HSE06 predicts that Br incorporated on the Se sublattice in ScSiSe3 in R-3, #148 has an E(+/0) - E_VBM of 1.92 eV and an E_CBM - E(+/0) of 0.11 eV.
PBEsol predicts that titanium gallium carbide (Ti3GaC) in Cmcm, #63 has a formation energy from the elements of -0.7 eV per atom.
r²SCAN+rVV10 gives SiHSeF in Pm a V/N of 18 Å³/atom.
r²SCAN predicts that TlLu(CO3)2 in C2/c, #15 has a mean Bader atomic volume of thallium of 28.7 Å^3, a mean Bader atomic volume of lutetium of 12.1 Å^3, a mean Bader atomic volume of carbon of 3.2 Å^3 and a mean Bader atomic volume of oxygen of 15.5 Å^3.
HSE06 predicts that potassium palladium arsenide (K2PdAs2) in Cmcm, #63 has a calculated minimum direct energy gap of 1.59 eV.
r²SCAN predicts that TiCu8 intermetallic in I4/mmm, #139 has an elastic constant C11 of 225 GPa, an elastic constant C12 of 91.9 GPa, an elastic constant C13 of 148 GPa, an elastic constant C33 of 185 GPa, an elastic constant C44 of 87.1 GPa and an elastic constant C66 of 29.0 GPa.
r²SCAN-L predicts that ZrWMn4 intermetallic in F-43m, #216 has a formation energy from the elements of 0.0 eV per atom.
In experiments on CuGaS2 (I-42d), the thermal conductivity is 9.3 W/(m K) (295 K). r²SCAN gives chalcopyrite CuGaS2 (for T = 300 K) a phonon thermal conductivity of 11 W/(m K), a k_L (no isotope scattering) of 11 W/(m K), a lattice thermal conductivity including grain-boundary scattering (100 nm grains) of 4.2 W/(m K), a lattice heat diffusivity of 5.6 mm²/s, a constant-volume volumetric heat capacity ρc_v of 2.00 MJ/(m³ K) and a specific-heat-weighted anharmonic phonon linewidth in percent of frequency of 2.8.
LDA gives the (010) surface of Zr2NiS4 in Cm (5.5 Å film) a calculated band gap of 0.1 eV.
r²SCAN + SOC predicts that p-type carriers in C12H14O16Zn3 in P-1, #2 (remark: The holes are so heavy that they may hop rather than move in bands, which the calculation assumes) has a S (600 K, doping 1e+18 cm⁻³) of 733 μV K⁻¹, a S (600 K, doping 1e+19 cm⁻³) of 535 μV K⁻¹, a S (600 K, doping 1e+20 cm⁻³) of 335 μV K⁻¹ and a S (600 K, doping 1e+21 cm⁻³) of 120 μV K⁻¹.
r²SCAN+rVV10 gives La3GeS6 in Cmc2_1, #36 a distance to the convex hull of 98 meV/atom, an energy of cohesion of 5.45 eV per atom and a density ρ of 4.29 g cm⁻³.
r²SCAN predicts that ZrPt2In7 intermetallic in I4/mmm, #139 (remark: metallic, and in good metals electrons carry most of the heat) has a bulk-to-shear modulus ratio of 2.59, a longitudinal wave speed c_L of 3.90 km s⁻¹, a transverse elastic wave velocity v_t of 1.97 km s⁻¹, a mean sound speed of 2.21 km s⁻¹, a Debye temp. of 234 K and an amorphous limit of the lattice thermal conductivity of 0.55 W/(m K).
r²SCAN predicts that BaCu2Zn intermetallic in R-3m, #166 has a resistivity–mean free path product along the worst axis of 23.4 ×10⁻¹⁶ Ω m².
r²SCAN gives scandium niobium carbide (Sc2NbC2) in R-3m, #166 a bare Drude plasma energy of 3.75 eV, a lowest of the three principal unscreened plasma energies of 2.05 eV, a lowest plasmon energy ħω_pl of 16.03 eV, a solar-weighted absorptance of an optically thick sample of 51 %, a luminous transmittance of a 10 nm thick film of 39 % and a hyperbolic bandwidth of 0.00 eV.
When LiGaTe2 (I-42d) is measured, the band gap is 2.31 eV (chalcopyrite). B3LYP gives chalcopyrite LiGaTe2 in I-42d, #122 a calculated minimum direct energy gap of 2.61 eV.
HSE06 + SOC predicts that p-type carriers in calcium palladium oxide (Ca4PdO6) in R-3c, #167 has a largest ratio of power factor to scattering time at 300 K of 16 ×10¹⁰ W/(m K² s), a largest ratio of power factor to scattering time at 600 K of 19 ×10¹⁰ W/(m K² s) and a largest ratio of power factor to scattering time at 900 K of 20 ×10¹⁰ W/(m K² s).
r²SCAN gives Ni2RhPt8 in C2/m a density of states at the Fermi level with spin-orbit coupling of 1.14 per eV per atom and a cohesive energy per atom with spin-orbit coupling (SOC) of 5.11 eV per atom.
r²SCAN+U gives iron vanadium oxide (Fe2V2O7) in C2/m, #12 a phonon free energy at 50 K of 68 meV/atom, a phonon free energy at 100 K of 66 meV/atom, a phonon free energy at 200 K of 55 meV/atom, a phonon free energy at 298 K of 37 meV/atom, a phonon free energy at 600 K of -54 meV/atom and a phonon free energy at 1000 K of -229 meV/atom.
r²SCAN+rVV10 gives lithium thallium beryllium chloride (LiTlBe2Cl6) in C2/c, #15 a Li-site V_zz of -0.177 ×10²¹ V/m², a lithium electric field gradient (EFG) asymmetry parameter of 0.62, an abs(C_Q) for Li of 0.171 MHz, a highest NQR transition frequency for Li of 0.091 MHz, a Tl-site V_zz of 3.94 ×10²¹ V/m² and a thallium electric field gradient (EFG) asymmetry parameter of 0.02.
r²SCAN predicts that Y5PS5 in C2/m, #12 has a plasma frequency of 3.80 eV, an rms Fermi velocity ⟨v_F²⟩^(1/2) of 6.97 ×10⁵ m/s, an electrical resistivity times electron MFP of 24.6 ×10⁻¹⁶ Ω m², a lowest plasma frequency ω_p of 3.26 eV, an ω_p,max of 4.21 eV and a ρ × λ (best axis) of 20.6 ×10⁻¹⁶ Ω m².
r²SCAN predicts that TiCo4Be3 intermetallic in P4/mmm, #123 has a V/N of 10 Å³/atom.
r²SCAN gives ScPdZn in Cmcm an optical reflectivity R at 450 nm of 41 %, an optical reflectivity R at 550 nm of 47 %, an optical reflectivity R at 633 nm of 58 % and an optical reflectivity R at 650 nm of 60 %.
r²SCAN+U gives PbBiFeTiO6 in R3, #146 a bulk modulus of 105 GPa.
r²SCAN+rVV10 gives a rhombohedral Sb2TeSe2 (0001)/rhombohedral AlF3 (01-12) junction an interface separation energy of 0.20 J/m^2 and a shortest interatomic distance across the interface of 3.12 angstrom.